Ba2Sc2(B2O5)(BO3)2 (C2/c), electrons by r2SCAN+SOC => Seebeck coefficient at 300 K (doping 1e+18 per cm³) -639 μV/K, Seebeck coefficient at 300 K (doping 1e+19 per cm³) -441 μV/K, Seebeck coefficient at 300 K (doping 1e+20 per cm³) -245 μV/K, Seebeck coefficient at 300 K (doping 1e+21 per cm³) -52 μV/K
Hf6RuPb2 (P-62m) by r2SCAN => net magnetic moment 0.00 μB per atom
Ag₃Cu₃V₂Te₈ (#160) by r2SCAN => formation energy -0.25 eV per atom
BaMgAu2V2O8 (P-3), on the lattice of BaMgAg2V2O8 by PBEsol => lowest optical phonon at the zone centre (negative if imaginary) -38.30 cm⁻¹
BaAl2S4 (Cccm), at 300 K by r2SCAN+rVV10 => median free path (heat carriers) 18 nm, median speed (heat carriers) 2.6 km/s, median lifetime (heat carriers) 6.5 ps
NaPS2 (R3m) by PET-OMAD-S (machine-learned potential) (remark: without LO-TO splitting) => highest zone-center phonon frequency 385 cm⁻¹
Ca₅ScIn₆ (#71) by r2SCAN => field gradient Vzz (Sc) -1.19 ×10²¹ V/m², field gradient's asymmetry (Sc) 0.04, quadrupole coupling size (Sc) 6.30 MHz, highest NQR line (Sc) 1.35 MHz
MnIrAsO₆ (#163) by HSE06 => calculated band gap 0.56 eV
SrCoTeO₆ (#5) by r2SCAN+U => electrons per atom (filled shells, O 2p) 5.0, band centre from the valence band top (filled shells, O 2p) -2.35 eV
Y₅Bi₃S (#193) by r2SCAN+rVV10 => states at Fermi level with spin-orbit coupling 0.56 per eV per atom
NbVNi₁₄ (#123) by r2SCAN+SOC => orbital moments (spins along c, Nb) -0.003 μB, orbital moments (spins along c, V) -0.009 μB
BaCaCr₂O₈ (0001) surface (#164), terminated by half a layer of Ba, with O beneath by r2SCAN => outer atoms move out from slab middle (Ba) -0.33 Å
MgSbO₂Cl (#11) by r2SCAN+rVV10 shifted to the HSE06 gap => refractive index at 589 nm (at 26° from a) 2.00, refractive index at 589 nm (along b) 2.10, refractive index at 589 nm (at 16° from c) 2.12
ordered AlAs₀.₅Sb₀.₅ (#166) by PBEsol => bulk modulus 77 GPa
HfFe₂ (#139) by r2SCAN => largest atomic moment 2.66 μB, magnetisation 0.00 T, size of the spin polarisation at Fermi level 0.00 %, lead of parallel spins over the best other order -9.5 meV per magnetic atom [observed: HfFe2 (Fd-3m): saturation moment per atom = 1.12 μB (4.2 K, saturation magnetization)]
zinc-blende InP (F-43m), Mg on In's site next to a vacancy of In by HSE06 (remark: Mg_In–v_In(0) can rearrange into a lower defect; the host may rearrange around Mg_In–v_In(0); Mg_In–v_In can rearrange into a lower defect; v_In can rearrange into a lower defect) => binding energy (positive if they attract) (Fermi level at mid-gap) 1.11 eV